crystal & symmetry & observed & functional & remark & result \\
\hline
C$_4$H$_6$O$_2$S$_2$ & P$\bar{1}$, No. 2 & - & HSE06 & - & calculated direct gap E$_g$^dir 3.78 eV; calculated SOC-corrected band gap 3.68 eV \\
Mg1 Mn8 O30 Si10 & P1, No. 1 & - & r²SCAN+U & - & calculated direct gap E$_g$^dir 0.48 eV \\
barium samarium zinc oxide (BaSm$_2$ZnO$_5$) & Pnma, No. 62 & - & HSE06 & 4f levels left out & calculated direct gap E$_g$^dir 4.55 eV \\
SiP (silicon phosphide) & C2/m, No. 12 & SiP (Cmc21): band gap 1.71 eV & HSE06 & - & calculated direct gap E$_g$^dir 1.70 eV; calculated SOC-corrected band gap 1.63 eV \\
Li4 Ni1 O7 Si2 & P1, No. 1 & - & HSE06 & - & calculated direct gap E$_g$^dir 4.75 eV \\
rubidium sodium telluride (RbNa$_5$Te$_3$) & Cmcm, No. 63 & - & r²SCAN+rVV10 & - & calculated direct gap E$_g$^dir 2.46 eV; calculated SOC-corrected band gap 2.25 eV \\
B1 Rb1 S4 U1 & P2$_1$/m, No. 11 & - & HSE06 & - & calculated direct gap E$_g$^dir 2.08 eV \\
CuHPO$_4$ (copper hydrogen phosphate) & R$\bar{3}$, No. 148 & - & r²SCAN+U & - & calculated direct gap E$_g$^dir 2.56 eV \\
LaAg4Al & F-43m & - & r²SCAN & - & calculated direct gap E$_g$^dir 0.55 eV \\
C32H32Br2N4Pd & P-1 & - & r²SCAN+rVV10 & - & calculated direct gap E$_g$^dir 2.53 eV \\
Br2 Cs4 F1 H1 & P2/m, No. 10 & - & HSE06 & - & calculated direct gap E$_g$^dir 4.36 eV; calculated SOC-corrected band gap 4.30 eV \\
magnesium indium vanadium fluoride (MgIn$_2$VF$_6$) & Fm$\bar{3}$m, No. 225 & - & HSE06 & - & calculated direct gap E$_g$^dir 2.61 eV \\
Mg$_{2}$MnO$_{6}$W & P2$_{1}$/c & - & r²SCAN+U & - & calculated direct gap E$_g$^dir 2.16 eV; calculated SOC-corrected band gap 1.90 eV \\
Li5Cd4Al2VS12 & C2 & - & HSE06 & - & calculated direct gap E$_g$^dir 1.97 eV \\
thallium strontium oxide (Tl$_2$Sr$_3$O$_6$) & Pbam, No. 55 & - & HSE06 & - & calculated direct gap E$_g$^dir 1.83 eV; calculated SOC-corrected band gap 1.82 eV; calculated min. direct gap (incl. SOC) 1.82 eV \\
calcium aluminum arsenide (Ca$_5$Al$_2$As$_6$) & Pbam, No. 55 & - & HSE06 & - & calculated direct gap E$_g$^dir 0.95 eV; calculated SOC-corrected band gap 0.94 eV \\
Br1 Ca1 O2 & C2/m, No. 12 & - & HSE06 & - & calculated direct gap E$_g$^dir 1.97 eV; calculated SOC-corrected band gap 1.91 eV \\
strontium calcium silver phosphide (SrCaAg$_2$P$_2$) & P$\bar{3}$m1, No. 164 & - & HSE06 & - & calculated direct gap E$_g$^dir 0.90 eV; calculated SOC-corrected band gap 0.83 eV \\
Cu2NpSb2O4Se2 & C2/m & - & r²SCAN & - & calculated direct gap E$_g$^dir 0.36 eV; calculated SOC-corrected band gap 0.14 eV \\
ordered GeSe$_{0.25}$S$_{0.75}$ & P$\bar{1}$, No. 2 & - & GW (G0W0@r²SCAN) & - & calculated direct gap E$_g$^dir 1.81 eV; QP weight at the VBM 0.76; QP weight at the CBM 0.78; calculated SOC-corrected band gap 1.81 eV; calculated min. direct gap (incl. SOC) 1.81 eV \\
calcium scandium indium oxide (CaScInO$_4$) & Pnma, No. 62 & - & HSE06 & - & calculated direct gap E$_g$^dir 4.89 eV; ρ 5.16 g/cm^3; decomposition energy ΔE$_d$ (compound minus competing phases) 2 meV/atom \\
AgCl$_{6}$ScZn & P$\bar{3}$1c & - & HSE06 & - & calculated direct gap E$_g$^dir 4.45 eV; calculated SOC-corrected band gap 4.40 eV \\
monoclinic silver orthovanadate & - & - & HSE06 & - & calculated direct gap E$_g$^dir 2.64 eV; ρ 5.91 g/cm^3; decomposition energy ΔE$_d$ (compound minus competing phases) -37 meV/atom \\
barium titanium tin oxide (Ba$_2$TiSnO$_6$) & Fm$\bar{3}$m, No. 225 & - & HSE06 & - & calculated direct gap E$_g$^dir 4.54 eV; calculated SOC-corrected band gap 4.48 eV; calculated min. direct gap (incl. SOC) 4.54 eV \\
francium lithium telluride (FrLiTe) & P4/nmm, No. 129 & - & HSE06 & - & calculated direct gap E$_g$^dir 2.75 eV; calculated SOC-corrected band gap 2.33 eV; calculated min. direct gap (incl. SOC) 2.44 eV \\
thallium silver protactinium selenide (Tl$_2$Ag$_2$PaSe$_4$) & C2/m, No. 12 & - & HSE06 & - & calculated direct gap E$_g$^dir 1.59 eV \\
orthorhombic lutetium chromite & - & - & HSE06 & - & calculated direct gap E$_g$^dir 4.53 eV; ρ 8.60 g/cm^3; decomposition energy ΔE$_d$ (compound minus competing phases) -27 meV/atom \\
Ag1 Au1 Mo2 O12 V2 & P2/c, No. 13 & - & r²SCAN+U & - & calculated direct gap E$_g$^dir 1.45 eV \\
potassium titanium technetium sulfide (KTiTcS$_3$) & P2$_1$/m, No. 11 & - & HSE06 & - & calculated direct gap E$_g$^dir 0.61 eV; calculated SOC-corrected band gap 0.37 eV; calculated min. direct gap (incl. SOC) 0.61 eV \\
copper cadmium aluminum telluride (CuCdAlTe$_3$) & Cm, No. 8 & - & HSE06 & - & calculated direct gap E$_g$^dir 1.47 eV; calculated SOC-corrected band gap 1.32 eV; ρ 5.40 g/cm^3; decomposition energy ΔE$_d$ (compound minus competing phases) 19 meV/atom \\
lanthanum bismuth selenide (LaBiSe$_3$) & Cmcm, No. 63 & - & HSE06 & - & calculated direct gap E$_g$^dir 1.39 eV; calculated SOC-corrected band gap 0.43 eV; calculated min. direct gap (incl. SOC) 0.43 eV \\
rubidium lithium niobium selenide (Rb$_2$LiNbSe$_4$) & Fddd, No. 70 & - & HSE06 & - & calculated direct gap E$_g$^dir 2.53 eV; calculated SOC-corrected band gap 2.45 eV \\